* Cr2LiO8Tb (P-4n2): r2SCAN hydrostatic piezoelectric coefficient dh 0.0 pC/N, largest shear piezoelectric strain constant 3.4 pC/N, max. thickness-shear k² 0.1 %
* Np2Se4S (P21/m): r2SCAN (remark: the magnetic order is undecided) maximum magnetic moment on an individual atom 3.44 μB, volume magnetization μ0M 0.51 T, abs((N_↑ − N_↓)/(N_↑ + N_↓)) at EF 82 %, min(E_non-FM) − EFM 1 meV per magnetic atom
* FeNi3BeSi3 (R3): PBE magnetization M 0.00 μB/atom
* Ag2O3Se (P31m): r2SCAN+rVV10 volumetric mass density 5.60 g/cm^3, energy relative to competing phases 160 meV atom⁻¹, cohesive energy Ec 3.35 eV per atom [experimental value: Ag2O3Se (P21/c): density 5.93 g/cm³ (298 K)]
* FeCl2 (C2/m): r2SCAN+U+rVV10 volumetric mass density 3.25 g/cm^3, energy relative to competing phases -265 meV atom⁻¹ [experimental value: FeCl2 (lawrencite, R-3m): density 3.16 g/cm³ (specific gravity)]
* KNa(BH4)2 (R-3m): the RPA on formation and cohesion (on PBE's orbitals) cohesive energy E_coh from ACFDT-RPA 3.04 eV per atom, RPA formation energy -0.41 eV per atom
* Cu4I2S (P-3m1): HSE06 calculated bandgap 1.18 eV
* Li2Al (Cmcm): PBE formation energy -0.17 eV per atom
* AsRh2 (Fm-3m): r2SCAN, for the best-conducting or the mean polarisation first plasmon energy Ep (best-conducting or mean polarisation) 12.80 eV
* half-Heusler PdSbSc (F-43m), at 3 GPa: PBEsol min. optical phonon freq. at Γ (imag. as negative) 181.9 cm⁻¹, orientation-averaged phonon thermal conductivity at room temperature 16.50 W/(m·K), κl,avg (300 K, no isotope scattering) 16.94 W/(m·K)
* Ta2MoOs (Fm-3m): r2SCAN cell volume per atom 16.2 A^3/atom
* HfZr3SSe7 (P3m1): PBE+D3(BJ) length of lattice vector a 3.719 Å, cell length c 24.05 Å, volumetric mass density 5.979 g/cm^3, average nearest-neighbor distance 2.659 Å
* Ni3B (Pnma): r2SCAN, from the Fermi surface mean intraband plasma frequency 3.56 eV
* Cs2CuPSe4 (C2): r2SCAN, of the electrons alone, at long wavelengths real part of the refractive index 2.167, birefringence δ 0.294
* Cl4Cr2O2Zn (P21/c): r2SCAN+rVV10 (remark: the magnetic order is undecided) magnetization M 0.67 μB/atom
* L12 Cu3Pd, +0.8% biaxial strain in the (001) plane: optB86b-vdW calculated bandgap 0.00 eV [experimental value: unstrained Cu3Pd (Fm-3m): band gap 0 eV (a metal, no gap)]
* beta-Mg2Si: r2SCAN+D3(BJ) cell volume per atom 20.8 A^3/atom [experimental value: volume 21.34 Å³/atom (diffraction)]
* CrLi2Mn3O8 (C2/m): r2SCAN cell volume per atom 9.9 A^3/atom
* Ti2BS (P-3m1): PBE cell volume per atom 13.6 A^3/atom
* Na2CrO3 (C2/m): r2SCAN+U magnetization M 0.00 μB/atom
* B2VZr (P4/mmm): PBEsol (remark: without LO-TO splitting) maximum zone-center phonon frequency (no LO-TO splitting) 721 cm⁻¹
* CaP2Rh2 (I4/mmm), on the lattice of BaRh2P2: PBEsol mean density of states in a window of roughly ±0.2 eV centred on EF 0.557 states/eV per atom, Drude plasma energy ħω_p averaged over directions 4.210 eV, free-carrier plasma energy in the ab plane 4.132 eV, Drude plasma frequency for light polarized along c 4.363 eV, direction-averaged ρλ 14.68 10⁻¹⁶ Ω m², in-plane ρλ product 14.66 10⁻¹⁶ Ω m²
* RuSbTa (F-43m), on the lattice of ZrRuSb: PBEsol min. optical phonon freq. at Γ (imag. as negative) 139.4 cm⁻¹
* Au2In3Mg3Pt (P-62m): r2SCAN cell volume per atom 19.8 A^3/atom